- NdMo₆Te₈ (space group R3̄), in the NdMo₆Se₈ lattice: GGA-PBEsol net magnetization 0.21 μB per atom
- zinc metastannate (space group R3c), -3.6% equibiaxial strain in (0001): GGA-PBE a-axis lattice constant 5.157 Å, c-axis lattice parameter 14.72 Å, volumetric mass density 6.821 g/cm3, mean distance to the closest neighbouring atom 2.003 Å, d_min(O–first shell) 1.993 Å, longest O bond length in the first coordination shell 2.295 Å; vs expt.: unstrained ZnSnO3 (R3c): a = 5.262, c = 14.003 Å (powder)
- NbTaW2 (space group Cmm2): GGA-PBEsol νH 0.335, isotropic aggregate VP 4.840 km s⁻¹, transverse wave speed cT in a polycrystalline solid 2.409 km s⁻¹, ΘD (elastic) 316.1 K
- K2RuBr6 (space group P21/c): r²SCAN transport spin polarization for the optimal current direction 0.0 %, largest altermagnetic splitting between spin-up and spin-down bands 0.00 eV, mean altermagnetic spin-splitting energy ⟨ΔE⟩ 0.000 eV, energy gain of the most stable altermagnetic configuration over the lowest non-altermagnetic one -2.8 meV per magnetic atom
- KGeAs (space group P6₃mc): r²SCAN+rVV10 V/N 26.8 Å^3/atom
- BeZn2S3 (space group P3m1): GGA-PBEsol (remark: without LO-TO splitting) top zone-centre optical mode 586 cm⁻¹
- ZrPtGe (space group F4̄3m), ε_[110] = -3%, uniaxial: HSE06@PBE calculated electronic band gap 1.18 eV
- antifluorite magnesium germanide: SCAN lowest optical phonon frequency at Γ (imaginary shown as negative) 218.9 cm⁻¹